Computed values

We ran a hybrid's calculation of manganese's light (HSE06 ΔSCF on r2SCAN+U's structure, scaled to measurement) on MgCN2 (space group R-3m) and found that its photon energy of Mn(II) emission is 1.70 eV. When ZnCdBaF6 (space group Cmc2_1) (ion: Mn2+) is calculated with a hybrid's calculation of manganese's light (HSE06 ΔSCF on r2SCAN+U's structure, scaled to measurement), the photon energy of Mn(II) emission is 2.05 eV. We ran a hybrid's calculation of manganese's light (HSE06 ΔSCF on r2SCAN+U's structure, scaled to measurement) on perovskite SnCaO3 and found that its photon energy of Mn(II) emission is 2.04 eV. We ran a hybrid's calculation of manganese's light (HSE06 ΔSCF on r2SCAN+U's structure, scaled to measurement) on Li2MgGeO4 (space group Pmn21) and found that its photon energy of Mn(II) emission is 2.32 eV. We ran a hybrid's calculation of manganese's light (HSE06 ΔSCF on r2SCAN+U's structure, scaled to measurement) on CdSeO4 (space group Cmcm) and found that its photon energy of Mn(II) emission is 2.41 eV. When Ca2ZnGe2O7 (space group P-421m) is calculated with a hybrid's calculation of manganese's light (HSE06 ΔSCF on r2SCAN+U's structure, scaled to measurement), the photon energy of Mn(II) emission is 2.38 eV. We ran a hybrid's calculation of manganese's light (HSE06 ΔSCF on r2SCAN+U's structure, scaled to measurement) on InMgCl3 (space group Pnma) and found that its photon energy of Mn(II) emission is 1.76 eV. When ZnSO4 (space group Pnma) is calculated with a hybrid's calculation of manganese's light (HSE06 ΔSCF on r2SCAN+U's structure, scaled to measurement), the photon energy of Mn(II) emission is 1.80 eV. We ran a hybrid's calculation of manganese's light (HSE06 ΔSCF on r2SCAN+U's structure, scaled to measurement) on ZnH4P2O4 (space group Pmma) and found that its photon energy of Mn(II) emission is 1.82 eV. We ran a hybrid's calculation of manganese's light (HSE06 ΔSCF on r2SCAN+U's structure, scaled to measurement) on CaTiB2O6 (space group R-3) and found that its photon energy of Mn(II) emission is 2.30 eV. We ran a hybrid's calculation of manganese's light (HSE06 ΔSCF on r2SCAN+U's structure, scaled to measurement) on Sc2Ca3Si3O12 garnet and found that its photon energy of Mn(II) emission is 2.24 eV. We ran a hybrid's calculation of manganese's light (HSE06 ΔSCF on r2SCAN+U's structure, scaled to measurement) on perovskite MgKF3 (space group Pm-3m) and found that its photon energy of Mn(II) emission is 2.09 eV.